Calculated properties

Within RS-DDH, K2TeBr4 (space group I4/mmm, tetragonal) (keeping the K2TeI4 lattice) is found to have a computed energy band gap of 4.22 eV. Within HSE, Cs6Ag2Br3Cl (space group C2/m, monoclinic) is found to have a computed energy band gap of 2.37 eV. MnPb4 (space group Fmmm, orthorhombic) (ε_biax = +1% in the (001) plane) was studied in r²SCAN (remark: not the ground state), where its computed energy band gap equals 0.00 eV. GaAlSTeSe (space group P1, triclinic) was studied in B3PW91, where its computed energy band gap equals 3.17 eV. Within DD-r2SCANH, WMoS3Se (space group P3m1, trigonal) (4 GPa) is found to have a computed energy band gap of 1.04 eV. CoPtNi (space group P-6m2, hexagonal) was studied in GGA-PBEsol, where its computed energy band gap equals 0.00 eV. Within HLE17, Li2TeF6 (space group P-31m) (P-31m order with 67% unlike pairs) is found to have a computed energy band gap of 4.98 eV. Within PBEsol+SOC, CoPt2In3 (space group P-3m1, trigonal) is found to have a computed energy band gap of 0.00 eV. Within optB88-vdW, Ra2ZrSnO6 (space group Fm-3m, cubic) (ε_biax = -1% in the (001) plane) is found to have a computed energy band gap of 3.92 eV. Within HSE, GaAl4As4Sb (space group Imm2, orthorhombic) (keeping the InAl4As4Sb lattice) is found to have a computed energy band gap of 1.63 eV. As measured, AlAs (F-43m) at ambient pressure has a band gap of 2.16 eV. Within HSE, wurtzite AlAs (space group P63mc) (at 4 GPa) is found to have a computed energy band gap of 2.40 eV. Experimentally, MgWO4 (P2/c) has a band gap of 4.95 eV (77 K, excitation threshold of thermally stimulated luminescence). wolframite-type MgWO4 (space group P2/c) (on the r2SCAN structure) was studied in DD-r2SCANH with spin-orbit coupling, where its computed energy band gap equals 5.86 eV. KPbCl3 (space group Cmcm, orthorhombic) was studied in HSE, where its computed energy band gap equals 4.20 eV. Within HSE, a chemically disordered alloy of Rh0.5Al3.5C3 (space group R-3m, rhombohedral) is found to have a computed energy band gap of 0.47 eV. Within HSE, Li4MnV3(PO4)4 (space group Pm, monoclinic) is found to have a computed energy band gap of 3.94 eV. Within HSE, MnRhCl6 (space group C2) (spins parallel) is found to have a computed energy band gap of 1.38 eV.